First-principles data

| compound | symmetry | system | functional | remark | result | experiment |
|---|---|---|---|---|---|---|
| rock-salt scandium mononitride | - | (001) facet, 17.9 Å thick film | GGA-PBE | - | density of states within about 0.2 eV of the Fermi level 0.018 states/eV per atom | - |
| cubic LiInGe | F-43m | lattice fixed to that of LiInSn | r²SCAN | - | density of states within about 0.2 eV of the Fermi level 0.063 states/eV per atom | - |
| B2 CuZn | - | +2% biaxial strain in (111), no Poisson relaxation | GGA-PBE | - | density of states within about 0.2 eV of the Fermi level 0.249 states/eV per atom; mean Fermi velocity 12.87 10⁵ m/s | - |
| NbRuRhGa | P4mm | - | GGA-PBEsol | - | density of states within about 0.2 eV of the Fermi level 0.675 states/eV per atom; mean Fermi velocity 3.911 10⁵ m/s; shear modulus (Hill average) 77.82 GPa; Young's modulus (Hill average) 210.0 GPa; elastic constant C11 313.9 GPa; elastic constant C12 171.0 GPa | - |
| hexagonal PtCu3 | P-6m2 | - | r²SCAN | - | density of states within about 0.2 eV of the Fermi level 0.336 states/eV per atom; mean Fermi velocity 8.751 10⁵ m/s; Drude plasma energy (mean over directions) 7.503 eV; Drude plasma energy (in the basal plane) 8.039 eV; Drude plasma energy (along c) 6.296 eV; resistivity times mean free path, ρλ (mean over directions) 7.942 10⁻¹⁶ Ω m² | - |
| B1 indium(III) phosphide | - | (110) facet, 3.9 Å thick film | rSCAN | - | density of states within about 0.2 eV of the Fermi level 0.236 states/eV per atom | - |
| trigonal TaWMo | P3m1 | - | r²SCAN | - | density of states within about 0.2 eV of the Fermi level 0.440 states/eV per atom; mean Fermi velocity 7.480 10⁵ m/s; Drude plasma energy (mean over directions) 6.963 eV; Drude plasma energy (in the basal plane) 6.798 eV; Drude plasma energy (along c) 7.283 eV; resistivity times mean free path, ρλ (mean over directions) 9.061 10⁻¹⁶ Ω m² | - |
| cubic Ta (tantalum metal) | Im-3m | +3% biaxial strain in (001), no Poisson relaxation | optB88-vdW | - | density of states within about 0.2 eV of the Fermi level 1.463 states/eV per atom; mean Fermi velocity 5.524 10⁵ m/s; Drude plasma energy (mean over directions) 8.407 eV; Drude plasma energy (in the basal plane) 8.303 eV; Drude plasma energy (along c) 8.612 eV; resistivity times mean free path, ρλ (mean over directions) 4.405 10⁻¹⁶ Ω m² | unstrained Ta (Im-3m): plasma energy = 6.2 eV, plasma energy = 7.2 eV (295 K, Drude fit) |
| η-Cu2In | P63/mmc | - | revPBE | - | density of states within about 0.2 eV of the Fermi level 0.215 states/eV per atom | - |
| trigonal Ge2SbGaTe5 | P3m1 | +1.6% biaxial strain in (0001), no Poisson relaxation | rev-vdW-DF2 | - | density of states within about 0.2 eV of the Fermi level 0.282 states/eV per atom; energy relative to the unstrained cell 4.119 meV/atom; mean in-plane stress, positive in tension 1.456 GPa | - |
| FeI2 (ferrous iodide) | - | 2D slab | GGA-PBE | - | density of states within about 0.2 eV of the Fermi level 1.302 states/eV per atom; spin polarisation near the Fermi level -99.99 %; largest spin moment on one atom 3.287 μB | - |
| tetragonal TiTaCu2 | P4/mmm | - | WC | - | density of states within about 0.2 eV of the Fermi level 1.015 states/eV per atom; mean Fermi velocity 2.143 10⁵ m/s; spin polarisation near the Fermi level -4.39 %; largest spin moment on one atom 0.251 μB | - |
| VTaCO | P-6m2 | on the lattice of VTaCN | r²SCAN | - | density of states within about 0.2 eV of the Fermi level 0.506 states/eV per atom; mean Fermi velocity 3.932 10⁵ m/s; spin polarisation near the Fermi level 11.60 %; largest spin moment on one atom 0.802 μB | - |
| fluorite-type purple gold | - | under biaxial strain of +1.6% in the (110) plane | PBE+SOC | - | density of states within about 0.2 eV of the Fermi level 0.289 states/eV per atom; mean Fermi velocity 10.24 10⁵ m/s | - |
| tetragonal TiRuGe | P4/nmm | - | r²SCAN | - | density of states within about 0.2 eV of the Fermi level 0.386 states/eV per atom; shear modulus (Hill average) 58.82 GPa; Young's modulus (Hill average) 155.6 GPa; elastic constant C11 216.8 GPa; elastic constant C12 98.21 GPa; elastic constant C13 107.1 GPa | - |
| Be | P63/mmc | at 10 GPa | PBE+D3 | - | density of states within about 0.2 eV of the Fermi level 0.055 states/eV per atom; Drude plasma energy (mean over directions) 5.903 eV; Drude plasma energy (in the basal plane) 6.333 eV; Drude plasma energy (along c) 4.931 eV; resistivity times mean free path, ρλ (mean over directions) 18.19 10⁻¹⁶ Ω m²; resistivity times mean free path, ρλ (in the basal plane) 16.12 10⁻¹⁶ Ω m² | - |
| rhombohedral TaGeC2 | R3m | - | GGA-PBEsol | - | density of states within about 0.2 eV of the Fermi level 0.336 states/eV per atom; mean Fermi velocity 4.465 10⁵ m/s; shear modulus (Hill average) 84.96 GPa; Young's modulus (Hill average) 220.5 GPa; elastic constant C11 353.5 GPa; elastic constant C12 108.1 GPa | - |
| hexagonal magnesium diboride | - | at 5 GPa | r²SCAN | - | density of states within about 0.2 eV of the Fermi level 0.214 states/eV per atom; mean Fermi velocity 8.794 10⁵ m/s; Drude plasma energy (mean over directions) 7.199 eV; Drude plasma energy (in the basal plane) 7.339 eV; Drude plasma energy (along c) 6.911 eV; resistivity times mean free path, ρλ (mean over directions) 9.108 10⁻¹⁶ Ω m² | MgB2 (P6/mmm): plasma energy = 6.3 eV (roughly, along c, from the spectral weight below 1.7 eV, at room temperature, by ellipsometry and reflectivity, on a single crystal); MgB2 (P6/mmm) at ambient pressure: plasma energy = 6.3 eV (in the basal plane, 295 K, ellipsometry and reflectivity) |
| NiCu4 | C2/m | (001) surface, 10.9 Å film | GGA-PBE | - | density of states within about 0.2 eV of the Fermi level 0.499 states/eV per atom | - |
| hexagonal Hf (hafnium) | P6/mmm | - | revPBE | - | density of states within about 0.2 eV of the Fermi level 0.714 states/eV per atom; mean Fermi velocity 3.647 10⁵ m/s | - |
| AgCd | Pm-3m | -2.4% uniaxial strain along [111] | DFT-LDA | - | density of states within about 0.2 eV of the Fermi level 0.248 states/eV per atom; mean Fermi velocity 15.49 10⁵ m/s; Drude plasma energy (mean over directions) 9.497 eV; Drude plasma energy (in the basal plane) 9.465 eV; Drude plasma energy (along c) 9.562 eV; resistivity times mean free path, ρλ (mean over directions) 8.737 10⁻¹⁶ Ω m² | - |
| rhombohedral CaGa2 | R-3m | - | AM05 | - | density of states within about 0.2 eV of the Fermi level 0.491 states/eV per atom; mean Fermi velocity 6.892 10⁵ m/s | - |
| L12 AuCu3 | - | at 12 GPa | DFT-LDA | - | density of states within about 0.2 eV of the Fermi level 0.252 states/eV per atom | - |
| sudburyite (palladium antimonide) | - | - | r²SCAN | - | density of states within about 0.2 eV of the Fermi level 0.437 states/eV per atom; mean Fermi velocity 8.028 10⁵ m/s | - |
| SnGe | F-43m | +3% biaxial strain in the (001) plane | GGA-PBEsol | - | density of states within about 0.2 eV of the Fermi level 0.071 states/eV per atom; shear modulus (Hill average) 29.34 GPa; Young's modulus (Hill average) 72.43 GPa; energy relative to the unstrained cell 11.69 meV/atom; mean in-plane stress, positive in tension 2.100 GPa; Poisson's ratio (Hill average) 0.234 | - |
| L21 HfPd2Al | - | - | DFT-LDA | - | density of states within about 0.2 eV of the Fermi level 0.582 states/eV per atom; mean Fermi velocity 4.643 10⁵ m/s | - |
| AuCu3-type YPt3 | - | - | GGA-PBEsol | - | density of states within about 0.2 eV of the Fermi level 0.665 states/eV per atom; mean Fermi velocity 4.139 10⁵ m/s; Drude plasma energy (mean over directions) 4.980 eV; resistivity times mean free path, ρλ (mean over directions) 10.49 10⁻¹⁶ Ω m² | - |
| CdZnSb4 | F222 | - | vdW-DF-cx | doubtful | density of states within about 0.2 eV of the Fermi level 0.045 states/eV per atom | - |
| cubic KTaSe3 | Pm-3m | - | GGA-PBE | - | density of states within about 0.2 eV of the Fermi level 0.441 states/eV per atom | - |
| Nb (niobium metal) | - | at 3 GPa | GGA-PBE | - | density of states within about 0.2 eV of the Fermi level 1.523 states/eV per atom; mean Fermi velocity 5.597 10⁵ m/s | - |
| rock-salt tantalum monocarbide | - | at 15 GPa | GGA-PBEsol | - | density of states within about 0.2 eV of the Fermi level 0.298 states/eV per atom; mean Fermi velocity 9.927 10⁵ m/s; Drude plasma energy (mean over directions) 8.519 eV; resistivity times mean free path, ρλ (mean over directions) 6.779 10⁻¹⁶ Ω m² | TaC (Fm-3m) at ambient pressure: plasma energy = 7.9 eV (fit to optical phase data) |
| B2 CuY | - | - | GGA-PBE | - | density of states within about 0.2 eV of the Fermi level 0.601 states/eV per atom; mean Fermi velocity 5.690 10⁵ m/s; shear modulus (Hill average) 35.17 GPa; Young's modulus (Hill average) 90.36 GPa; elastic constant C11 114.1 GPa; elastic constant C12 47.79 GPa | C11 = 113.4 GPa (300 K, experiment quoted from Morris et al. 2004), C12 = 47.7 GPa |